Simulation summary

compound	symmetry	case	method	result	measured
osmium diselenide (OsSe2)	Pa-3, cubic	-	GGA-PBEsol	formation energy -0.2 eV/atom	formation enthalpy = -120.1 kJ/mol (298.15 K)
PbGa2O4	Ama2, orthorhombic	-	HSE	calculated electronic band gap 4.8 eV	-
antifluorite lithium selenide	-	-	vdW-DF-cx	direction-averaged hole mass m_h (harmonic mean) 0.592 mₑ	-
Ca3La2Os	P4/mmm, tetragonal	-	r²SCAN	largest site-resolved magnetic moment 0.05 Bohr magnetons; magnetic polarization J 0.02 T; magnitude of the spin polarisation of the Fermi-level density of states 10 %; energy by which FM order is favored over the best competing order 9.1 meV per magnetic atom	-
Hf2WN2	I4/mmm, tetragonal	-	r²SCAN	cell volume per atom 13 Å3/atom	-
FeRhSi	Pnma, orthorhombic	-	r²SCAN	theoretical density 8.04 g/cm³; cohesive energy E_c 5.42 eV/atom; electronic DOS g(E_F) 0.46 per eV per atom	-
NaMgGe	P4/nmm, tetragonal	-	r²SCAN	lowest optical phonon frequency at Γ (imaginary shown as negative) 102.0 cm^-1	-
AgNi3O4	Cmmm, orthorhombic	-	r²SCAN+U	theoretical density 7.28 g/cm³; decomposition energy (negative if stable) 103 meV per atom; electronic DOS g(E_F) 0.16 per eV per atom	-
Tm2S3	P-1	-	r²SCAN	cell volume per atom 24 Å3/atom	Tm2S3 (R-3c): volume = 24.11 Å³/atom (diffraction)
LiTaOsSi	F-43m	-	GGA-PBE	theoretical density 12.04 g/cm³; decomposition energy (negative if stable) -44 meV per atom; cohesive energy E_c 6.14 eV/atom	-
NbNi2Pt6	P-31m	(0001) surface, no spin	GGA-PBE	surface energy σ 1.0 J/m^2	-
Cs3Li3BiSb	R3m, rhombohedral	-	r²SCAN	cell volume per atom 41 Å3/atom	-